Benchmark for cubic Laves phase NbCr2

### Young's modulus
| source | value | notes |
|---|---|---|
| r²SCAN+D4 | 177 GPa | calculated |
| revPBE+D3 | 189 GPa | calculated |
| revTPSS | 185 GPa | calculated |
| AM05 | 188 GPa | calculated |
| LDA | 165 GPa | calculated |
| revPBE | 174 GPa | calculated |
| r2SCAN | 175 GPa | calculated |
| vdW-DF2 | 136 GPa | calculated |
| r²SCAN+D3 | 178 GPa | calculated |
| PBEsol | 176.6 GPa | calculated |
| MS2 | 117 GPa | calculated |
| BEEF-vdW | 171 GPa | calculated |
| PBE | 174 GPa | calculated |
| optB86b-vdW | 165 GPa | calculated |
| expt. | 220 GPa | Laves |
| expt. | 214.1 GPa | experiment quoted from Chu et al. 1995 |
| expt. | 214.8 GPa | experiment quoted from Thoma et al. 1997 |

### Density
| source | value | notes |
|---|---|---|
| PBE | 7.822 g/cm³ | calculated |
| PBEsol | 8.067 g/cm³ | calculated |
| r2SCAN | 7.92 g/cm³ | calculated |
| expt. | 7.76 g/cm³ | - |

### Shear modulus
| source | value | notes |
|---|---|---|
| r²SCAN+D4 | 63.9 GPa | calculated |
| PBEsol | 63.93 GPa | calculated |
| r2SCAN | 63.5 GPa | calculated |
| revTPSS | 67.1 GPa | calculated |
| rev-vdW-DF2 | 58.8 GPa | calculated |
| BLYP | 42.6 GPa | calculated |
| optB86b-vdW | 59.7 GPa | calculated |
| vdW-DF2 | 48.8 GPa | calculated |
| r²SCAN+rVV10 | 65.1 GPa | calculated |
| PET-OMAD-S (machine-learned potential) | 20.43 GPa | calculated |
| LDA | 59.1 GPa | calculated |
| LAK | 80.9 GPa | calculated |
| rVV10 | 67.1 GPa | calculated |
| PBE | 63.5 GPa | calculated |
| expt. | 79.6 GPa | experiment quoted from Chu et al. 1995 |
| expt. | 81.7 GPa | experiment quoted from Thoma et al. 1997 |

### Poisson's ratio
| source | value | notes |
|---|---|---|
| vdW-DF2 | 0.39 | calculated |
| BEEF-vdW | 0.373 | calculated |
| PBE+D3 | 0.375 | calculated |
| PBE | 0.373 | calculated |
| r2SCAN | 0.38 | calculated |
| BLYP | 0.405 | calculated |
| revPBE+D3 | 0.373 | calculated |
| r²SCAN+D3 | 0.381 | calculated |
| vdW-DF-cx | 0.388 | calculated |
| optB88-vdW | 0.396 | calculated |
| AM05 | 0.373 | calculated |
| PBEsol | 0.378 | calculated |
| LDA | 0.394 | calculated |
| revTPSS | 0.376 | calculated |
| expt. | 0.34 | experiment quoted from Chu et al. 1995 |
| expt. | 0.32 | experiment quoted from Thoma et al. 1997 |

### Lattice constant a
| source | value | notes |
|---|---|---|
| MS2 | 6.897 Å | calculated |
| r2SCAN | 6.914 Å | calculated |
| LAK | 7.215 Å | calculated |
| revPBE | 6.976 Å | calculated |
| vdW-DF-cx | 6.878 Å | calculated |
| optB88-vdW | 6.93 Å | calculated |
| BLYP | 7.019 Å | calculated |
| rev-vdW-DF2 | 6.906 Å | calculated |
| PBE | 6.943 Å | calculated |
| LDA | 6.815 Å | calculated |
| r²SCAN+D4 | 6.901 Å | calculated |
| PBE0 | 6.87 Å | calculated |
| HSE06 | 6.87 Å | calculated |
| PBEsol | 6.869 Å | calculated |
| expt. | 6.99 Å | MgCu2 type |
| expt. | 6.991 Å | C15 |
| expt. | 6.974 Å | diffraction |
| expt. | 6.971 Å | MgCu2 type |

### Formation energy
| source | value | notes |
|---|---|---|
| PET-OMat-S (machine-learned potential) | -0.043 eV/atom | calculated |
| HSE06+D3 | 0.615 eV/atom | calculated |
| HSE06 | 0.696 eV/atom | calculated |
| SevenNet-0 (machine-learned potential) | -0.149 eV/atom | calculated |
| BLYP | -0.014 eV/atom | calculated |
| r2SCAN | 0.151 eV/atom | calculated |
| revPBE+D3 | -0.022 eV/atom | calculated |
| LDA | -0.017 eV/atom | calculated |
| PBEsol | -0.034 eV/atom | calculated |
| rev-vdW-DF2 | -0.028 eV/atom | calculated |
| r²SCAN+D3 | 0.137 eV/atom | calculated |
| PBE0 | 0.697 eV/atom | calculated |
| SCAN | 0.15 eV/atom | calculated |
| PBE | -0.035 eV/atom | calculated |
| expt. | -20.9 kJ/mol, or -0.0722 eV/atom | formation enthalpy |
| expt. | -5 kcal/mol, or -0.072 eV/atom | formation enthalpy, 298 K |
| expt. | -8.701 kJ/mol, or -0.03006 eV/atom | formation enthalpy, drop solution calorimetry |
| expt. | -5 kcal/mol, or -0.0723 eV/atom | formation enthalpy, 298 K |

### Entropy at 300 K
| source | value | notes |
|---|---|---|
| r2SCAN | 82.62 J/(K mol NbCr2) | calculated |
| PBEsol | 82.44 J/(K mol NbCr2) | calculated |
| PET-OMAD-S (machine-learned potential) | 93.15 J/(K mol NbCr2) | calculated |
| expt. | 83.7 J/(mol K) | standard entropy, cubic, 298 K |

### Mean speed of sound
| source | value | notes |
|---|---|---|
| r2SCAN | 3.2 km/s | calculated |
| expt. | 3.695 km/s | from measured elastic moduli |

### Debye temperature
| source | value | notes |
|---|---|---|
| r2SCAN | 380.5 K | calculated |
| PET-OMAD-S (machine-learned potential) | 226.6 K | calculated |
| PBEsol | 397.2 K | calculated |
| expt. | 454 K | - |
| expt. | 453.9 K | from elastic constants, from measured elastic moduli |

### Bulk modulus
| source | value | notes |
|---|---|---|
| AM05 | 247 GPa | calculated |
| r²SCAN+D4 | 246 GPa | calculated |
| PBE | 229 GPa | calculated |
| revPBE+D3 | 248 GPa | calculated |
| vdW-DF3-opt2 | 241 GPa | calculated |
| LDA | 260 GPa | calculated |
| r2SCAN | 243 GPa | calculated |
| BEEF-vdW | 225 GPa | calculated |
| vdW-DF-cx | 255 GPa | calculated |
| optB86b-vdW | 238 GPa | calculated |
| PBEsol | 247 GPa | calculated |
| LAK | 112 GPa | calculated |
| r²SCAN+D3 | 250 GPa | calculated |
| PET-OMAD-S (machine-learned potential) | 178.1 GPa | calculated |
| expt. | 229.4 GPa | experiment quoted from Chu et al. 1995 |